Simulation summary

Task: estimate the HSE06 result for fluorite-type GeO2.
Answer: calculated smallest valence-to-conduction band gap at the same k-point 3.188 eV
Measurements on GeO2 (rutile, P42/mnm) find a band gap of 4.68 eV (10 K, optical absorption).

Q: What does HSE06 give for Ba2YZrO6 (#225)?
A: The maximum absolute site-projected moment within O spheres is 0.18 Bohr magnetons.

Q: What does r²SCAN give for Pd2AgAl3 (#123)?
A: The real relative permittivity (n² − k²) at 633 nm is -0.33 and the imaginary relative permittivity (2nk) at 633 nm is 13.

Task: estimate the WC result for ZrPd2Cd (#225).
Answer: density of electronic states g(E) within roughly 0.2 eV on either side of the Fermi level 0.666 states/eV per atom and average Fermi velocity 4.939 10⁵ m/s

Q: What does r2SCAN with HSE06 band edges give for Cl on O's site in GaO (P41212)?
A: The emission FWHM at 300 K for hole capture in charge state -1 is 0.57 eV.

Task: estimate the r2SCAN+rVV10 result for C6H13NO4 (#13).
Answer: dE_g/dP -48.6 meV/GPa, calculated derivative of the band gap with respect to ln V 0.54 eV, calculated volume deformation potential of the minimum direct band gap 0.56 eV and bulk modulus 11.0 GPa

Q: What does a fit to the RPA's screening (on r2SCAN's bands) give for Mg2CdZn2Te5 (#5)?
A: The range-separation parameter μ is 1.13 Å⁻¹.

Q: What does r²SCAN give for NaSi3As (R3m)?
A: The shear elastic modulus is 30 GPa and the Young modulus is 76 GPa.